CsScCdBr6 (cesium scandium cadmium bromide) (P312, no. 149) by PBEsol => elastic stiffness c33 14.28 GPa, elastic stiffness c44 5.08 GPa, ν_VRH 0.340, polycrystalline P-wave velocity 2.322 km s⁻¹, aggregate shear-wave velocity V_S 1.143 km s⁻¹, θ_D from the mean sound velocity 113.8 K
monoclinic NbInO4 by HSE06+D3 => elastic stiffness c33 310 GPa, elastic stiffness c44 74.0 GPa, elastic stiffness c66 66.3 GPa
BiAsSe3 (R3m) by rVV10 => elastic stiffness c33 48.26 GPa, elastic stiffness c44 25.37 GPa, ν_VRH 0.262
Ti2HfGeC4 (P3m1, no. 156) by PBEsol => elastic stiffness c33 190.8 GPa, elastic stiffness c44 52.59 GPa, ν_VRH 0.347, polycrystalline P-wave velocity 6.179 km s⁻¹, aggregate shear-wave velocity V_S 2.994 km s⁻¹, θ_D from the mean sound velocity 423.8 K
ordered Mg1.5Zn0.5GeO4 (P-3m1, no. 164) by PBEsol => elastic stiffness c33 325.0 GPa, elastic stiffness c44 53.55 GPa, ν_VRH 0.329, polycrystalline P-wave velocity 6.395 km s⁻¹, aggregate shear-wave velocity V_S 3.225 km s⁻¹, θ_D from the mean sound velocity 483.8 K
EuF2 (europium fluoride) (Fm-3m, no. 225) by BEEF-vdW => elastic stiffness c33 103 GPa, elastic stiffness c44 24.4 GPa, elastic stiffness c66 24.4 GPa; vs measured: C44 = 31.7 GPa (fluorite, single crystal, 77 K, ultrasonic)
MnMg4Se4Te (I-4, no. 82) by r2SCAN => elastic stiffness c33 59.65 GPa, elastic stiffness c44 23.47 GPa, largest atomic spin magnetic moment 4.475 μB, ν_VRH 0.347, polycrystalline P-wave velocity 4.382 km s⁻¹, aggregate shear-wave velocity V_S 2.121 km s⁻¹
LiO2I (P42/ncm, no. 138) by rev-vdW-DF2 => elastic stiffness c33 66.20 GPa, elastic stiffness c44 11.61 GPa, ν_VRH 0.306
RbZnGaBr6 (P312) by PBEsol => elastic stiffness c33 17.80 GPa, elastic stiffness c44 5.77 GPa, ν_VRH 0.319, polycrystalline P-wave velocity 2.560 km s⁻¹, aggregate shear-wave velocity V_S 1.320 km s⁻¹, θ_D from the mean sound velocity 137.7 K
Ir2ZnGa (P4/mmm) by PBEsol => elastic stiffness c33 354.5 GPa, elastic stiffness c44 120.3 GPa, ν_VRH 0.310, polycrystalline P-wave velocity 4.918 km s⁻¹, aggregate shear-wave velocity V_S 2.582 km s⁻¹, θ_D from the mean sound velocity 360.9 K
rock-salt SnTe by PBE0 => elastic stiffness c33 126 GPa, elastic stiffness c44 17.7 GPa, elastic stiffness c66 17.7 GPa; vs measured: C44 = 9.7 GPa (single crystal)
K2HgC4N4 (Fd-3m, no. 227) by rev-vdW-DF2 => elastic stiffness c33 21.9 GPa, elastic stiffness c44 1.7 GPa, elastic stiffness c66 1.7 GPa
TlLuTe2 (P63/mmc), on the lattice of CsLuTe2 by HSE06 => elastic stiffness c33 34.75 GPa, elastic stiffness c44 6.02 GPa, ν_VRH 0.232, polycrystalline P-wave velocity 2.153 km s⁻¹, aggregate shear-wave velocity V_S 1.272 km s⁻¹, θ_D from the mean sound velocity 124.3 K
Be2SiO4 (R-3, no. 148) by AM05 => elastic stiffness c33 374 GPa, elastic stiffness c44 83.0 GPa, elastic stiffness c66 88.8 GPa; vs measured: C33 = 391 GPa (phenacite, single crystal, 298 K), C44 = 91.4 GPa
PbCrO4 (P21/c) by r2SCAN => elastic stiffness c33 69.4 GPa, elastic stiffness c44 26.9 GPa, elastic stiffness c66 17.5 GPa
alpha-Y by optB86b-vdW => elastic stiffness c33 87.2 GPa, elastic stiffness c44 25.7 GPa; vs measured: C33 = 76.9 GPa, C44 = 24 GPa
Be2CuInTe4 (beryllium copper indium telluride) (I-42m, no. 121) by HSE06 => elastic stiffness c33 89.32 GPa, elastic stiffness c44 37.57 GPa, ν_VRH 0.274, polycrystalline P-wave velocity 4.102 km s⁻¹, aggregate shear-wave velocity V_S 2.287 km s⁻¹, θ_D from the mean sound velocity 255.0 K
Pt-Cu compound Pt3Cu2 (R-3m, no. 166) by r2SCAN => elastic stiffness c33 323.0 GPa, elastic stiffness c44 41.22 GPa, ν_VRH 0.358, polycrystalline P-wave velocity 4.354 km s⁻¹, aggregate shear-wave velocity V_S 2.046 km s⁻¹, θ_D from the mean sound velocity 284.6 K
NaI (sodium iodide) (Fm-3m, no. 225) by LAK => elastic stiffness c33 37.3 GPa, elastic stiffness c44 9.7 GPa, elastic stiffness c66 9.7 GPa; vs measured: C44 = 7.2 GPa (single crystal)
ScNi2P2 (scandium nickel phosphide) (P-3m1, no. 164) by PBEsol => elastic stiffness c33 203.9 GPa, elastic stiffness c44 66.40 GPa, direction-averaged Drude plasma frequency 4.569 eV, ab-plane unscreened plasma frequency 4.571 eV, Drude ħω_p (c-axis component) 4.564 eV, product of resistivity and electron mean free path, averaged over directions 11.13 10⁻¹⁶ Ω m²
AlB2-type ZrB2 (P6/mmm) by PBE => elastic stiffness c33 431 GPa, elastic stiffness c44 250 GPa, elastic stiffness c66 252 GPa; vs measured: C33 = 436 GPa (single crystal, 300 K, rectangular parallelepiped resonance), C44 = 247.5 GPa (single crystal, 300 K), C66 = 255.4 GPa (single crystal, 300 K, rectangular parallelepiped resonance)
Ti-Mn-Pd compound Ti4MnPd3 (P4/mmm, no. 123) by r2SCAN => elastic stiffness c33 221.6 GPa, elastic stiffness c44 67.25 GPa, ν_VRH 0.367, polycrystalline P-wave velocity 5.494 km s⁻¹, aggregate shear-wave velocity V_S 2.522 km s⁻¹, θ_D from the mean sound velocity 344.2 K
corundum (Al2O3) by PBE => elastic stiffness c33 452 GPa, elastic stiffness c44 130 GPa, elastic stiffness c66 149 GPa; vs measured: C33 = 500.9 GPa (sapphire, single crystal), C44 = 147.39 GPa (trigonal, single crystal, 300 K), C66 = 170.5 GPa (corundum, single crystal)
VMo4Ge3 (vanadium molybdenum germanide) (I4/mcm, no. 140) by PBEsol => elastic stiffness c33 377.1 GPa, elastic stiffness c44 105.6 GPa, ν_VRH 0.290, polycrystalline P-wave velocity 6.358 km s⁻¹, aggregate shear-wave velocity V_S 3.457 km s⁻¹, θ_D from the mean sound velocity 471.4 K